Task: give the experimental result for MnCo2Si (Fm-3m, Z = 4, polycrystal, 295 K, X-ray diffraction).
Answer: cell volume 181 Å³